First-principles data

Formula  Symmetry  Case  Functional  Remark  Result  measured
Ba2OTe  P4/nmm  O vacancy  r2SCAN+rVV10 with HSE06 band edges  further charges may be stable  N_unpaired (q = +2) 0.00; N_unpaired (q = +1) 1  -
NbFe2Ru  No. 216  -  r2SCAN meta-GGA  metallic, and in good metals electrons carry most of the heat  Pugh's ratio B/G 2.52; longitudinal speed of sound 5.92 km s⁻¹; shear-wave speed cs 3.02 km s⁻¹; Debye velocity 3.38 km s⁻¹; Debye temperature 419 K; κ_min 1.2 W/(m·K)  -
Ca2Zn2Sn  No. 71  -  r2SCAN meta-GGA  -  mean atoms-in-molecules (AIM) charge on Ca 1.34 e; mean atoms-in-molecules (AIM) charge on Zn -0.76 e; mean atoms-in-molecules (AIM) charge on Sn -1.17 e  -
SnGe5C2  No. 8  -  DFT-LDA  -  average DOS within approximately ±0.4 eV of the Fermi level 0.052 states/eV per atom  -
BaTiF6  No. 166  hole transport  HSE06 + SOC  -  maximum power factor per unit relaxation time (PF/τ) at 300 K 9.6 ×10¹⁰ W/(m K² s); maximum power factor per unit relaxation time (PF/τ) at 600 K 22 ×10¹⁰ W/(m K² s); maximum power factor per unit relaxation time (PF/τ) at 900 K 29 ×10¹⁰ W/(m K² s)  -
SrCaAl4O8  Imm2  -  the RPA on formation and cohesion (on r2SCAN's orbitals)  -  RPA cohesive energy 5.93 eV/atom; compound formation energy from RPA total energies -3.38 eV/atom  -
C18H18O4  No. 2  -  r2SCAN+rVV10  -  V/N 8.8 A^3/atom  volume = 9.37 Å³/atom (190 K, diffraction)
InGa2P3  No. 20  -  r2SCAN meta-GGA  -  softest optical mode frequency at q = 0 (negative if unstable) 74.83 cm⁻¹; lattice thermal conductivity at 300 K, averaged over x, y and z 42.16 W/(m·K); isotropic average of the lattice thermal conductivity tensor at 300 K in the absence of isotopic disorder 43.47 W/(m·K)  -
Ba2ZnAsN  No. 11  600 K  r2SCAN+rVV10  -  size of cubic forces relative to harmonic forces in per cent for classical thermal motion 30; percentage of the inverse lifetime of heat-carrying phonons due to four-phonon collisions 13; percent of lattice heat conduction due to interband phonon tunneling 12  -
RbCoCl3  No. 194  -  r2SCAN+U+rVV10  -  net magnetic moment μ 0.00 μ_B/atom  -
CaCdZn2Te4  No. 160  -  r2SCAN meta-GGA  without LO-TO splitting  highest Γ-point phonon frequency 232 cm⁻¹  -
NaGe2N3  Cmc21  electrons  r2SCAN + SOC  -  Seebeck coefficient at 300 K and a carrier concentration of 1e+18 cm⁻³ -331 uV/K; Seebeck coefficient at 300 K and a carrier concentration of 1e+19 cm⁻³ -150 uV/K; Seebeck coefficient at 300 K and a carrier concentration of 1e+20 cm⁻³ -41 uV/K  -
Zr3Os4Al  R-3m  -  r2SCAN meta-GGA  -  net magnetic moment μ 0.00 μ_B/atom  -
Cu3Al2InSe6  No. 5  -  rVV10  -  V/N 22.7 A^3/atom  -
Ga2Al3As5  I-4m2  -  r2SCAN+SOC  -  calculated direct gap Eg,dir 1.672 eV  -
CaGaGe  No. 194  -  r2SCAN + SOC  The undoped crystal's own electrons and holes change the coefficient by 10 μV/K or more up to 10²¹ per cm³ at 300 K, up to 10²¹ at 600 K and up to 10²¹ at 900 K, and the second set's often at heavier doping and lower temperature too. Those values, of which some even have their sign reversed, hang on the overlap, and on giving electrons and holes the same relaxation time. r2SCAN can close a real gap. HSE06 gives these bands no gap  S (undoped, 600 K) -34 uV/K; S (undoped, 900 K) -43 uV/K  -
SrIn2SnO6  R3  (11-20) surface  r2SCAN meta-GGA  -  surface energy σ 1.24 J m⁻²  -
(100)-oriented BaZn2Bi2 surface  No. 139  5.0 Å thick film  DFT (PBEsol)  -  vacuum work function 3.89 eV  -
TiRh2Al  No. 123  -  DFT-LDA  -  average DOS within approximately ±0.2 eV of the Fermi level 0.753 states/eV per atom; ⟨vF⟩ 3.048 10⁵ m/s  -
As2Se3  No. 164  conduction electrons  HSE06 + SOC  -  Seebeck coefficient at 900 K and a carrier concentration of 1e+18 cm⁻³ -426 uV/K; Seebeck coefficient at 900 K and a carrier concentration of 1e+19 cm⁻³ -399 uV/K; Seebeck coefficient at 900 K and a carrier concentration of 1e+20 cm⁻³ -224 uV/K; Seebeck coefficient at 900 K and a carrier concentration of 1e+21 cm⁻³ -115 uV/K  -
In7AlSb8  No. 216  -  HSE06 + SOC  -  intrinsic conductivity normalised by the relaxation time τ at 300 K 0.00062 ×10¹⁸ per Ω m s; intrinsic conductivity normalised by the relaxation time τ at 600 K 0.062 ×10¹⁸ per Ω m s; intrinsic conductivity normalised by the relaxation time τ at 900 K 0.34 ×10¹⁸ per Ω m s  -
TlRhBr6  No. 12  -  r2SCAN+rVV10  -  E_f -0.50 eV/atom  -
Mg2V2O7  No. 15  -  r2SCAN meta-GGA  -  r.m.s. amplitude of vibration of oxygen parallel to the a axis at 298 K 0.127 Å; root-mean-square displacement of oxygen atoms along b at 298 K 0.113 Å; O c-axis RMS displacement at 298 K 0.106 Å  -
VNi3Ga2  No. 123  -  r2SCAN + SOC  -  orbital moment μL of V for spins parallel to the c axis -0.004 Bohr magnetons; vanadium orbital moment m_orb for S ∥ a -0.003 Bohr magnetons  -